| Formula | Space group | Case | lab value | Functional | Result |
|---|---|---|---|---|---|
| V₂S₅ | #11 | - | - | PET-MAD-S 1.6+D3(BJ) (machine-learned potential) | shear modulus (Hill average) 20.97 GPa; Young's modulus (Hill average) 53.77 GPa; Poisson's ratio (Hill average) 0.282 |
| Li₂ZnBrCl₃ | #8 | - | - | SG4 | shear modulus (Hill average) 6.47 GPa; Young's modulus (Hill average) 16.92 GPa; highest zone-centre vibration of the computed cell 351.7 cm⁻¹; energy of mixing from Li2ZnBr4 and Li2ZnCl4 in the P-42m structure 1.221 meV/atom; Poisson's ratio (Hill average) 0.307; longitudinal speed of sound in a polycrystal 2.981 km/s |
| Y₂GaSi₂ | #71 | - | - | PET-MAD-S 1.6 (machine-learned potential) | shear modulus (Hill average) 47.79 GPa; Young's modulus (Hill average) 116.7 GPa; Poisson's ratio (Hill average) 0.221; longitudinal speed of sound in a polycrystal 5.201 km/s; transverse speed of sound in a polycrystal 3.112 km/s; elastic Debye temperature 375.0 K |
| ordered BaSb₀.₂₅As₀.₇₅ | #1 | - | - | PET-OMat-S (machine-learned potential) | shear modulus (Hill average) 14.14 GPa; Young's modulus (Hill average) 36.41 GPa; highest zone-centre vibration of the computed cell 212.9 cm⁻¹; energy of mixing from BaSb and BaAs in the C2/m structure 16.77 meV/atom; Poisson's ratio (Hill average) 0.288; longitudinal speed of sound in a polycrystal 3.038 km/s |
| CrPt₄Au₃ | #139 | - | - | MACE-MPA-0 (machine-learned potential) | shear modulus (Hill average) 51.46 GPa; Young's modulus (Hill average) 140.9 GPa; elastic constant C11 225.8 GPa; elastic constant C12 158.5 GPa; elastic constant C13 156.2 GPa; elastic constant C33 227.1 GPa |
| NaLiZnS₂ | #8 | in the NaLiMnS₂ lattice | - | PET-OMat-S (machine-learned potential) | shear modulus (Hill average) 20.31 GPa; Young's modulus (Hill average) 50.63 GPa; Poisson's ratio (Hill average) 0.247; longitudinal speed of sound in a polycrystal 4.705 km/s; transverse speed of sound in a polycrystal 2.729 km/s; elastic Debye temperature 335.4 K |
| FeNi5As | P4/mmm | - | - | PET-OMat-S (machine-learned potential) | shear modulus (Hill average) 69.35 GPa; Young's modulus (Hill average) 183.3 GPa; elastic constant C11 229.5 GPa; elastic constant C12 131.6 GPa; elastic constant C13 146.9 GPa; elastic constant C33 229.2 GPa |
| HfIrAu | #63 | - | - | SevenNet-0 (machine-learned potential) | shear modulus (Hill average) 30.22 GPa; Young's modulus (Hill average) 85.83 GPa; Poisson's ratio (Hill average) 0.420; longitudinal speed of sound in a polycrystal 3.544 km/s; transverse speed of sound in a polycrystal 1.315 km/s; elastic Debye temperature 169.6 K |
| RbMgAuSe₂ | #67 | - | - | PBEsol | shear modulus (Hill average) 7.35 GPa; Young's modulus (Hill average) 19.84 GPa; Poisson's ratio (Hill average) 0.350; longitudinal speed of sound in a polycrystal 2.381 km/s; transverse speed of sound in a polycrystal 1.143 km/s |
| NbAsO₅ | #129 | - | - | PBEsol | shear modulus (Hill average) 53.49 GPa; Young's modulus (Hill average) 137.2 GPa; elastic constant C11 249.5 GPa; elastic constant C12 61.28 GPa; elastic constant C13 62.25 GPa |
| Si | #96 | - | Si (Fd-3m): shear modulus = 66.5 GPa, Young's modulus = 165 GPa (single crystal, whisker) | PBEsol | shear modulus (Hill average) 60.18 GPa; Young's modulus (Hill average) 143.1 GPa; elastic constant C11 195.1 GPa; elastic constant C12 28.66 GPa; elastic constant C13 36.85 GPa |
| Rb3AuBr2 | I4/mmm | - | - | PET-OMat-S (machine-learned potential) | shear modulus (Hill average) 5.50 GPa; Young's modulus (Hill average) 13.99 GPa; elastic constant C11 17.32 GPa; elastic constant C12 10.09 GPa; elastic constant C13 3.35 GPa; elastic constant C33 23.66 GPa |